Computed values

Within the study of a defect (r2SCAN, along one configuration coordinate), Cu on Pb's site in Pb3ZrTi2O9 (Pmm2) is found to have a FWHM of the defect emission band at room temperature of 0.66 eV and a defect Huang-Rhys factor S of 20.6.
Sr3Cr(BO3)3 (R-3) was studied in r2SCAN+U, where its E_form equals -3.01 eV atom⁻¹.
La5P4Te (Immm, #71) was studied in r2SCAN+rVV10, where its plasma energy ħω_p equals 2.78 eV, its rms band velocity at the Fermi level equals 6.11 ×10⁵ m/s, its ρ0 × λ equals 40.4 ×10⁻¹⁶ Ω m², its smallest intraband plasma frequency equals 2.32 eV, its maximum Drude plasma frequency equals 3.11 eV and its ρλ along the most favorable axis equals 32.7 ×10⁻¹⁶ Ω m².
Ga2Nb3N (P4_132, #213) was studied in DFT (r2SCAN), where its niobium electric field gradient (Vzz) equals 10.3 ×10²¹ V/m², its EFG asymmetry parameter η at the Nb site equals 0.63, its magnitude of e²qQ/h at the Nb site equals 79.4 MHz, its highest zero-field quadrupole resonance frequency of the Nb nuclei equals 12.8 MHz, its gallium electric field gradient (Vzz) equals -4.89 ×10²¹ V/m² and its EFG asymmetry parameter η at the Ga site equals 0.00.
ZnP2O6 (Cc) was studied in hybrid DFT (HSE06), where its calculated band gap Eg equals 6.95 eV.
Within PBEsol+U, cubic ZrMnF6 (-0.5% biaxial strain in the (001) plane) is found to have a magnetic moment per atom of 0.62 Bohr magnetons per atom.
a-SiO2-K2O-MgO (molar ratio 82.8:7.5:9.7) was studied in r2SCAN+rVV10 (remark: a learned potential made the glass; the cells have voids; this method failed its lab check; its conductivities tend to be low), where its Allen-Feldman thermal conductivity at 600 K equals 0.979 W/m·K.
Within DFT (r2SCAN), Ga2Au12Ag5 (C2/m, #12) is found to have a Ga 4p orbital occupancy per atom of 2.6 and an occupied Ga 4p band centre relative to EF of -4.27 eV.
Within HSE06 with spin–orbit coupling, free carriers (electrons) in ThNCl (P4/nmm, #129) is found to have a maximum PF/τ at room temperature of 3.3 ×10¹⁰ W/(m K² s), a maximum PF/τ at 600 K of 9.2 ×10¹⁰ W/(m K² s) and a maximum PF/τ at 900 K of 16 ×10¹⁰ W/(m K² s).
NbYO4 (F-43m, #216) was studied in WC, where its average volume per atom equals 32.0 A^3/atom. Measurements on NbYO4 (C2/c) find a volume of 12.22 Å³/atom (diffraction).
In5GaSe3S3 (P3m1) (+2.25% biaxial strain in the (0001) plane, other dimensions held) was studied in PET-OMAD-S+D3(BJ) (machine-learned potential), where its lowest ω_opt(Γ) (< 0 if imaginary) equals 17.98 cm⁻¹.
C11H13ClN2O5S (P-1, #2) was studied in r2SCAN+rVV10, where its effective mass of holes at 11° to the b-axis equals 5.3 m0, its m* of holes at 12° from the normal to (100) equals 18 m0 and its mh* (15° from c) equals 29 m0.
the InLaO3(10-10) surface (P6_3cm, #185) (top layer O, then LaInO, O and InLaO3) was studied in DFT (r2SCAN), where its vertical relaxation of surface oxygen (negative towards the centre of the slab) equals -0.06 Å.
Within hybrid DFT (HSE06), ordered GaTe0.5Se0.5 (P-6m2, #187) is found to have a calculated band gap Eg of 0.98 eV. As measured, GaTe0.5Se0.5 (alloy, monoclinic, C2/m) has a band gap of 1.8 eV (nanostructure, photoluminescence).
Within hybrid DFT (HSE06), Zn at an interstitial site (Zn_i) in α-quartz SiO2 (P3_221, #154) (remark: further charges may be stable) is found to have a (+2/+1) thermodynamic transition level above the valence band edge of 4.57 eV, a (+2/+1) thermodynamic transition level below the conduction band edge of 3.24 eV, a (+1/0) thermodynamic transition level above the valence band edge of 4.85 eV and a (+1/0) thermodynamic transition level below the conduction band edge of 2.96 eV.
Na2MgGeO4 (Pc) was studied in DFT (r2SCAN), where its phonon cutoff frequency equals 817 cm⁻¹, its highest Γ-point LO phonon wavenumber equals 817 cm⁻¹, its phonon band center equals 358 cm⁻¹, its Debye temperature from the mean phonon frequency equals 687 K, its largest phonon DOS gap equals 154 cm⁻¹ and its zero-point vibrational energy equals 66.6 meV atom⁻¹.
The (110) surface of LaRu2RhB2 (Cmmm) (ending in half a plane of LaRu over B) was studied in DFT (r2SCAN), where its electron work function equals 2.63 eV.
Within DFT (r2SCAN), the Ag4Mg3(001) surface (I4/mmm, #139) (top layer Ag, then Mg) is found to have a mean in-plane tensile surface stress of 1.6 N/m.
Within r2SCAN+rVV10+SOC, a neutral Te vacancy in CsAuTeSe2 (C2/c) (30-atom cell, from the pure elements) (remark: doubtful: it includes the strain energy of another functional's geometry) is found to have an energy of formation of 0.72 eV.
Within DFT (r2SCAN), Ir3Mn (Pm-3m, #221) is found to have a magnitude of ms(Mn) with SOC of 3.41 μ_B.
Within r2SCAN+rVV10 with HSE06 band edges, a substitutional Cl impurity at the S site (ClS) in B1 BaS (in the growth that favours it most) is found to have a defect formation energy at the valence band maximum (q = +1) of -2.85 eV and a defect formation energy at the valence band maximum (q = 0) of 0.24 eV.
NbV2TiO8 (P2/m, #10) (at 7.5 GPa) was studied in hybrid DFT (HSE06), where its calculated band gap Eg equals 0.00 eV.
Cs3B6H12Se4Br (P6_3mc, #186) was studied in DFT (r2SCAN), where its static dielectric constant equals 5.7.
RbZr2Se6 (Immm) was studied in r2SCAN+rVV10, where its rubidium electric field gradient (Vzz) equals -5.38 ×10²¹ V/m², its EFG asymmetry parameter η at the Rb site equals 0.08, its magnitude of e²qQ/h at the Rb site equals 17.4 MHz, its highest zero-field quadrupole resonance frequency of the Rb nuclei equals 8.69 MHz, its zirconium electric field gradient (Vzz) equals 0.70 ×10²¹ V/m² and its EFG asymmetry parameter η at the Zr site equals 0.48.